| Formula | Symmetry | Method | Result | observed |
|---|---|---|---|---|
| Pd$_{6}$GeBi | P4/mmm, #123 | r²SCAN | energy above the convex hull 61 meV per atom; cohesion energy 4.12 eV atom⁻¹; density of states at the Fermi energy 0.38 per eV per atom; unenhanced Sommerfeld coefficient γ 7.20 mJ/(mol K²); theoretical density 11.91 g/cm³; SOC-corrected formation energy -0.251 eV atom⁻¹ | - |
| cubic Hf3N4 | I-43d | r²SCAN | vib. entropy (50 K) 11.2 J/(mol K); vib. entropy (100 K) 39.2 J/(mol K); vib. entropy (200 K) 93.8 J/(mol K); vib. entropy (298 K) 141.4 J/(mol K); vib. entropy (600 K) 245.0 J/(mol K); vib. entropy (1000 K) 329.7 J/(mol K) | - |
| CaPdSb | Pnma, #62 | r²SCAN | energy above the convex hull 0.0 meV per atom; cohesion energy 3.92 eV atom⁻¹; density of states at the Fermi energy 0.46 per eV per atom; unenhanced Sommerfeld coefficient γ 3.24 mJ/(mol K²); theoretical density 6.56 g/cm³; SOC-corrected formation energy -1.010 eV atom⁻¹ | - |
| Ba6Sb3O2 | I4/mmm | r2SCAN+rVV10 | energy above the convex hull 56 meV per atom; cohesion energy 4.34 eV atom⁻¹; density of states at the Fermi energy 0.57 per eV per atom; unenhanced Sommerfeld coefficient γ 14.7 mJ/(mol K²); theoretical density 5.22 g/cm³; SOC-corrected formation energy -1.851 eV atom⁻¹ | - |
| Cu3ScO3 | P2/c | PET-MAD, harmonic, at constant volume, on a structure that the potential relaxed and DFT didn't | harmonic heat capacity at 298 K by a learned potential 142.1 J/(mol K) | - |
| LaSc2Ga6 | P6/mmm | r²SCAN | energy above the convex hull 79 meV per atom; cohesion energy 3.83 eV atom⁻¹; density of states at the Fermi energy 0.42 per eV per atom; unenhanced Sommerfeld coefficient γ 9.00 mJ/(mol K²); theoretical density 5.82 g/cm³ | - |
| cubic SrVO$_{3}$ | Pm$\bar{3}$m, #221 | PBEsol+DMFT | γ$_{el}$ 7.705 mJ/(mol K²) | Sommerfeld coefficient 8.2 mJ/(mol K²) (from about 0.5 to 20 K, by heat-pulse calorimetry, on a polycrystal) |
| Na3LiU2S6 | C2/m | r²SCAN | energy above the convex hull 3 meV per atom; cohesion energy 4.50 eV atom⁻¹; density of states at the Fermi energy 0.18 per eV per atom; unenhanced Sommerfeld coefficient γ 5.0 mJ/(mol K²); theoretical density 4.57 g/cm³; SOC-corrected formation energy -1.715 eV atom⁻¹ | - |
| Co$_{3}$Zn$_{10}$ | Fmm2, #42 | r²SCAN | energy above the convex hull 14 meV per atom; cohesion energy 2.27 eV atom⁻¹; density of states at the Fermi energy 0.31 per eV per atom; unenhanced Sommerfeld coefficient γ 9.5 mJ/(mol K²); theoretical density 8.06 g/cm³ | - |
| RuNiPt$_{6}$ | I4/mmm, #139 | PBEsol+DMFT | γ$_{el}$ 40.272 mJ/(mol K²) | - |
| La4AuGa3 | Pmm2 | r²SCAN | energy above the convex hull 44 meV per atom; cohesion energy 4.16 eV atom⁻¹; density of states at the Fermi energy 0.81 per eV per atom; unenhanced Sommerfeld coefficient γ 15.28 mJ/(mol K²); theoretical density 7.14 g/cm³; SOC-corrected formation energy -0.711 eV atom⁻¹ | - |
| La$_{4}$P$_{3}$ | I$\bar{4}$3d, #220 | r2SCAN+rVV10 | energy above the convex hull 16 meV per atom; cohesion energy 5.49 eV atom⁻¹; density of states at the Fermi energy 1.02 per eV per atom; unenhanced Sommerfeld coefficient γ 16.80 mJ/(mol K²); theoretical density 5.94 g/cm³ | - |